Calculated properties

crystal & space group & case & theory & remark & result & expt. \\
\hline
P6₃/mmc Ti₂InN(0001)/P6₃/mmc Ti₃AlC₂(0001) interface & - & - & r2SCAN+rVV10 & - & W_sep 4.80 J m⁻²; shortest nearest-neighbour distance across the interface 2.83 angstrom; contact potential difference 0.485 eV & - \\
I4₁/a BaAu₂O₄(100)/Pmn2₁ Ag₃PS₄(110) interface & - & - & r2SCAN+rVV10 & - & W_sep 1.27 J m⁻²; shortest nearest-neighbour distance across the interface 1.59 angstrom; interface dipole potential step ΔV 0.384 eV & - \\
SrRh2F11 & I4/mcm & (110) surface, ending in RhF4 over F, from the bulk band edges & HSE06 & - & E_vac − E_CBM 6.0 eV & - \\
SnAuAgIn & I4̄m2, no. 119 & - & HISS & without LO-TO splitting & highest-frequency Γ mode without LO–TO splitting 139 cm⁻¹ & - \\
stannite-type Cu₂ZnSiS₄ & - & nitrogen at the sulfur position & DD-RSH-CAM & - & charge-state transition level (0/−1) referenced to the VBM 1.34 eV; charge-state transition level (0/−1) under the CBM 1.84 eV & - \\
Li₅Ba₃Cu₂ & P4/mbm, no. 127 & - & r2SCAN with the coupling to phonons & - & γ (r2SCAN, with SOC correction if any) 13.93 mJ/(mol K²) & - \\
β-In₀.₂₅Ga₁.₇₅O₃/β-Al₀.₇₅In₀.₂₅GaO₃ on a (001) β-Ga₂O₃ substrate & - & - & a dielectric-dependent hybrid + spin-orbit coupling & - & conduction band offset ΔEc (positive if lower in β-In₀.₂₅Ga₁.₇₅O₃) 0.598 eV; calculated band gap Eg of β-In₀.₂₅Ga₁.₇₅O₃ 4.863 eV; calculated band gap Eg of β-Al₀.₇₅In₀.₂₅GaO₃ 5.496 eV & - \\
Ca₃Rh₈In & R3m, no. 160 & - & r²SCAN & - & G-modulus 52.2 GPa; modulus of elasticity 140 GPa; Poisson's ratio ν 0.34; D_calc 8.50 g/cm3; incompressibility K 148 GPa; universal anisotropy index A^U 0.32 & - \\
LaMg₂Ag₂Sn₂ & R3̄m, no. 166 & - & r²SCAN & - & interband contribution to ε2 at 0.5 eV 6.1; interband contribution to ε2 at 0.75 eV 8.0; interband contribution to ε2 at 1 eV 12; interband contribution to ε2 at 1.25 eV 18; interband contribution to ε2 at 1.5 eV 20; interband contribution to ε2 at 2 eV 19 & - \\
SnSb₄As₃ & R3m, no. 160 & - & r²SCAN & - & net spin moment 0.0 Bohr magnetons per atom & - \\
Be₄SeTe₃ & P4̄m2, no. 115 & - & GFN1-xTB (tight binding) & - & shear modulus (VRH average) 59.63 GPa; E_VRH 145.4 GPa; second-order elastic constant C11 176.0 GPa; second-order elastic constant C12 24.14 GPa; second-order elastic constant C13 58.59 GPa; second-order elastic constant C33 142.2 GPa & - \\
Cu2Al2TeSe3 & C2 & - & r²SCAN & - & mean Cu on-site force constant 60 N/m; mean Al on-site force constant 157 N/m; mean Te on-site force constant 150 N/m; mean Se on-site force constant 143 N/m & - \\
BaSb₂B₄O₁₂ & C2/c, no. 15 & hole transport & r2SCAN + spin-orbit coupling & The holes are so heavy that they may hop rather than move in bands, which the calculation assumes & Seebeck coefficient S at T = 300 K and doping concentration 1e+18 cm⁻³ 679 uV/K; Seebeck coefficient S at T = 300 K and doping concentration 1e+19 cm⁻³ 481 uV/K; Seebeck coefficient S at T = 300 K and doping concentration 1e+20 cm⁻³ 288 uV/K; Seebeck coefficient S at T = 300 K and doping concentration 1e+21 cm⁻³ 128 uV/K & - \\
Cu11Au7Si2 & C2/m & (110) surface & r²SCAN & - & γ_surf 1.3 J m⁻² & - \\
SmTh3N4 & Pm-3m & - & r²SCAN & - & D_calc 11.03 g/cm3; energy relative to competing phases 4 meV/atom; density of states at the Fermi level 0.34 per eV per atom & - \\
MgPt₃Si₂ & C2/m, no. 12 & - & r²SCAN & - & heat of formation -0.7 eV per atom & - \\
Y₂MnGa₆ & Fm3̄m, no. 225 & - & r²SCAN & - & reflectivity at 450 nm 53 %; reflectivity at 550 nm 52 %; reflectivity at 633 nm 56 %; reflectivity at 650 nm 55 % & - \\
LaHfCu10 & Pmmm & - & r²SCAN & - & heat of formation -0.1 eV per atom & - \\
Y6Sb2As3Te & C2/m & - & r2SCAN+rVV10 & - & occupied Te 5p band centre relative to EF -4.02 eV & - \\
TaMoGe2Si2 & C2/m & - & r²SCAN & - & electrical resistivity at 300 K 18 micro-ohm cm & - \\
Fm3̄m Al(111)/P6₃/mmc AuSn(0001) interface & - & - & r2SCAN+rVV10 & - & shortest nearest-neighbour distance across the interface 2.48 angstrom & - \\
GeWF6 & R-3 & - & r2SCAN+U shifted to the HSE06 gap & - & RI (long-wavelength limit) 1.73; high-frequency dielectric constant ε∞ 3.00; n(589 nm) 1.78; long-wavelength Δn 0.029; 589 nm birefringence 0.031; energy at which direct absorption first reaches 1 per micrometre 3.05 eV & - \\
KNd(CO₃)₂ & Pmn2₁, no. 31 & - & PBE0 & - & D_calc 3.68 g/cm3; energy relative to competing phases -17 meV/atom & - \\
quadruple perovskite YCu₃Mn₄O₁₂ & - & - & r2SCAN+U & - & volume 10 Å^3/atom & volume 9.63 Å³/atom (diffraction) \\